Simulation summary

| compound | symmetry | case | experimental value | functional | remark | result |
|---|---|---|---|---|---|---|
| EuGa$_{2}$Sb$_{2}$O$_{7}$ | R32 | - | - | DFT (r2SCAN) | - | magnetic moment at the Eu site 6.72 μB |
| GeSeS | P2$_{1}$/c | S$_\text{i}$ defect | - | r2SCAN+rVV10 with HSE06 band edges | - | emission FWHM at 300 K for electron capture in charge state +1 0.29 eV |
| Sr$_{4}$NiRh$_{2}$C$_{5}$ | C2/m | - | - | DFT (r2SCAN) | - | average Bader volume of Sr 19.2 Å³; average Bader volume of Ni 18.6 Å³; average Bader volume of Rh 25.7 Å³; average Bader volume of C 15.3 Å³ |
| I4/mmm CaO2(001) on P42/ncm AuBr(001) | - | - | - | r2SCAN+rVV10 | - | interfacial work of separation 0.246 J/m2; shortest interfacial contact distance 2.89 angstrom; interface dipole -0.199 eV |
| SrPdAgGe2 | I-4m2 | - | - | DFT (r2SCAN) | - | plasma frequency ω$_{p}$ 5.33 eV; rms Fermi velocity ⟨v_F²⟩^(1/2) 7.13 ×10⁵ m/s; ρ$_{0λ}$ product 13.2 ×10⁻¹⁶ Ω m²; smallest intraband plasma frequency 4.80 eV; ω$_{p}$,max 6.25 eV; ρ × λ (best axis) 10.5 ×10⁻¹⁶ Ω m² |
| Mg$_{3}$MnNi$_{2}$ | Fd$\bar{3}$m | (100) facet, terminated by a half-occupied layer of Mn over 2 Ni | - | DFT (r2SCAN) | - | sphere-integrated magnetic moment of the topmost manganese atoms 4.01 μB; sphere-integrated magnetic moment of the topmost nickel atoms 0.52 μB |
| Rb$_{3}$NaAuICl$_{2}$ | Pm | - | - | hybrid DFT (HSE06) | - | V/N 38.3 Å3/atom |
| C$_{16}$H$_{10}$CuN$_{12}$ | P$\bar{1}$ | - | - | r2SCAN+rVV10 | - | 1s orbital population per H atom (occupied states) 0.6; hydrogen 1s band centre (filled states only, valence band top at zero) -6.15 eV |
| Cu4SBr3 | Pmn21 | - | - | DFT (r2SCAN) | - | mean net atomic charge of Cu from Bader analysis 0.59 e; mean net atomic charge of S from Bader analysis -0.79 e; mean net atomic charge of Br from Bader analysis -0.52 e |
| FrNiCoF$_{6}$ | Imma | - | - | r2SCAN+U | without LO-TO splitting | highest optical phonon frequency at Γ 559 1/cm |
| InAl$_{3}$P$_{2}$Sb$_{2}$ | R3m | - | - | PET-OMAD-S (machine-learned potential) | without LO-TO splitting | highest optical phonon frequency at Γ 418 1/cm |
| WCr | Pm$\bar{3}$m | - | - | DFT (r2SCAN) | - | imaginary part of the interband dielectric function at 0.5 eV 28; imaginary part of the interband dielectric function at 0.75 eV 47; imaginary part of the interband dielectric function at 1 eV 66; imaginary part of the interband dielectric function at 1.25 eV 57; imaginary part of the interband dielectric function at 1.5 eV 36; imaginary part of the interband dielectric function at 2 eV 29 |
| zinc-blende MgS | - | - | - | GW (G0W0 from r2SCAN) | - | computed smallest direct band-gap energy E$_{g}$,dir 5.55 eV; quasiparticle renormalization factor Z at the VBM 0.79; quasi-particle pole strength at the conduction band bottom 0.83 |
| AgNaSn$_{2}$I$_{6}$ | R3 | - | - | DFT (r2SCAN) | - | computed smallest direct gap 1.856 eV |
| NaMn(CN)$_{3}$ | R$\bar{3}$ | - | - | DFT (r2SCAN) | - | bulk modulus 35 GPa |
| Ta2MoTe2S4 | P3m1 | - | - | r2SCAN+rVV10 | - | computed band gap with SOC 0.00 eV |
| Al$_{2}$Te$_{5}$ | C2/m | - | - | rev-vdW-DF2 | - | V/N 32.1 Å3/atom |
| w-AlN | - | - | volume 10.43 Å³/atom (diffraction) | r2SCAN+rVV10 | - | V/N 10.4 Å3/atom |
| BaLa$_{2}$Nb$_{2}$O$_{9}$ | I4/mmm | - | - | DFT-PBEsol | - | V/N 13.9 Å3/atom |
| La$_{3}$SnO | C2/m | - | - | r2SCAN+rVV10 | - | mean net atomic charge of La from Bader analysis 1.10 e; mean net atomic charge of Sn from Bader analysis -1.88 e; mean net atomic charge of O from Bader analysis -1.43 e |
| GaAl$_{2}$Sb$_{3}$ | Imm2 | - | - | MGGAC | - | computed bandgap 1.67 eV |
| Ag$_{2}$ZnSiTe$_{4}$ | I$\bar{4}$ | P$_\text{Si}$ defect, in the growth that favours it most | - | r2SCAN+rVV10 with HSE06 band edges | - | formation energy E$_{f}$ of the defect with charge +1 for a Fermi level at the top of the valence band 0.77 eV; formation energy E$_{f}$ of the defect with charge 0 for a Fermi level at the top of the valence band 1.36 eV; formation energy E$_{f}$ of the defect with charge -1 for a Fermi level at the top of the valence band 2.38 eV |
| CoMn$_{2}$Te$_{4}$ | Fd$\bar{3}$m | - | - | DFT (r2SCAN) | - | magnetic moment at the Co site -2.11 μB; magnetic moment at the Mn site 4.01 μB; magnetic moment at the Te site -0.12 μB |
| BeZn4Se2Te3 | Cm | at 1 GPa | - | DD-r2SCANH | - | computed smallest direct gap 2.556 eV |
| Hg2(AsO4)F | C2/c | La on Hg's site, site 8f at 0.05 0.25 0.49, in equilibrium with the phases into which the crystal would decompose | - | r2SCAN with HSE06 band edges | further charges may be stable | formation energy E$_{f}$ of the defect with charge 0 for a Fermi level at the top of the valence band 1.65 eV |
| Hf$_{2}$GaGe$_{3}$ | Amm2 | - | - | DFT (r2SCAN) | - | elastic modulus c$_{44}$ 87.7 GPa; elastic modulus c$_{55}$ 81.1 GPa; elastic modulus c$_{66}$ 120 GPa |
| C1b MnPtSb | - | - | ordered moment 4.02 μB (half-Heusler, for Mn, spin moment only, XMCD sum rules) | DFT (r2SCAN) | - | magnetic moment at the Mn site 4.12 μB; magnetic moment at the Pt site 0.09 μB; magnetic moment at the Sb site -0.08 μB |
| Cl8Pb2U | C2/m, No. 12 | - | - | r2SCAN+rVV10 | - | U–Cl nearest-neighbor distance 2.55 angstrom; Pb–Cl nearest-neighbor distance 2.76 angstrom |
| Cu$_{2}$In$_{2}$Te$_{3}$S | C2 | - | - | r2SCAN+rVV10 and r2SCAN | - | electron polaron coupling constant α 0.107; polaron binding energy for electrons 2.5 meV; electron-polaron mass m$_{pol}$ 0.066 m_0; Fröhlich coupling constant α for holes 0.346; polaronic binding energy of a hole 8.0 meV; polaron-renormalized hole effective mass 0.62 m_0 |
| film of Ru$_{2}$Si(100) on SbI$_{3}$(01$\bar{1}$2) | - | - | - | r2SCAN+rVV10 with HSE06 band edges | this method failed a lab check: a barrier's change between two metals on one substrate | Schottky barrier height for electrons 0.78 eV; Schottky barrier height for holes 1.41 eV |
| LiGdUF$_{8}$ | I$\bar{4}$ | - | - | r2SCAN+U | - | 5d orbital population per Gd atom (occupied states) 0.9; gadolinium 5d band centre (filled states only, valence band top at zero) -5.25 eV; 4f orbital population per Gd atom (occupied states) 7.1; gadolinium 4f band centre (filled states only, valence band top at zero) -3.55 eV; 6d orbital population per U atom (occupied states) 1.1; uranium 6d band centre (filled states only, valence band top at zero) -5.60 eV |
| CdIn$_{2}$GeAs$_{4}$ | I$\bar{4}$2m | - | - | r2SCAN+rVV10 | - | VB1–VB2 splitting 0.02 eV |